Calculated properties

compound, space group, system, theory, computed band gap Eg [eV], experiment
AlBO3, "P21/c, #14", -, DFT (r2SCAN), 6.81, -
HfAl7, "P4/mmm, #123", -, r²SCAN+rVV10, 0.00, -
InAl2PAs2, "Imm2, #44", on the lattice of GaAl2PAs2, DFT-PBE, 1.45, -
NaPSe2, "Pm, #6", -, r²SCANh, 0.49, -
HgCrO4, Cmcm, -, hybrid DFT (HSE06), 2.73, -
BaNbO2N, Pmma, -, hybrid DFT (HSE06), 1.13, "BaNbO2N (Pm-3m): band gap = 2.0 eV (powder, diffuse reflectance)"
LiCaSb, "Pnma, #62", -, hybrid DFT (HSE06), 1.21, -
CoNi3Be4, Im-3m, -, DFT (r2SCAN), 0.00, -
NaIn3F6, "Fm-3m, #225", -, hybrid DFT (HSE06), 4.06, -
CsNb9Se18, "C2/m, #12", -, DFT (r2SCAN), 0.00, -
TlGaSi3As4, "C2/m, #12", -, r²SCAN+rVV10, 0.54, -
K2SO3, "P-3m1, #164", -, an optimally tuned hybrid, 8.56, -
Ta2N (10-10) surface, "P-31m, #162", 9.1 Å film, DFT (r2SCAN), 0.00, "bulk Ta2N (phase not stated): band gap = 0 eV (metallic, no gap)"
NaMgAs, "Pnma, #62", -, hybrid DFT (HSE06), 1.76, -
NaLiZnBr4, "I-4, #82", -, r²SCAN+rVV10, 4.32, -
rock-salt RbI, "Fm-3m, #225", at 4 GPa, GW (G0W0@PBE), 6.28, "RbI (Fm-3m) at ambient pressure: band gap = 6.24 eV (from Wannier series limit, n=1 and 2 lines, optical exciton series)"
Ag2HgSiSe4, "I-42m, #121", -, HSE06+D3, 1.03, -
K2VAsO5, "Pm, #6", start: HSE06, GW (G0W0@HSE06), 4.31, -
Li2ZnAl2O5, "C2/m, #12", -, DD-r²SCANH with spin-orbit coupling, 7.98, -
SnSiO4, "I41md, #109", -, SCAN, 3.22, -
ScGa2InN4, "Cmmm, #65", -, r²SCAN+rVV10, 0.00, -
chalcopyrite LiAlTe2, -, -, hybrid DFT (HSE06), 3.08, -
Li3Ti2VO6, "C2/m, #12", -, DFT (r2SCAN), 0.00, -
YbAuBi, "P63mc, #186", -, r²SCAN+rVV10, 0.00, -
La2TiTaN5, "P4mm, #99", -, DFT (r2SCAN), 0.00, -
Zr3MoO8, "I-42m, #121", -, hybrid DFT (HSE06), 3.23, -
GaRhO3, "R3c, #161", start: r²SCAN, GW (G0W0@r²SCAN), 2.81, -
Tl2UO4, P-3m1, -, hybrid DFT (HSE06), 2.98, -
InO(OH), "Pmn21, #31", -, optB86b-vdW, 1.91, "optical gap = 3.7 eV (at an unstated temperature, by diffuse reflectance, on a powder)"
MgAg, "R-3m, #166", -, DFT-PBEsol, 0.00, "MgAg (Pm-3m): band gap = 0 eV (metallic, no gap)"
Ga2PN, "P-4m2, #115", -, r²SCAN+D4, 0.00, -
W3O6(BO3)2, P1, -, DFT (r2SCAN), 2.61, -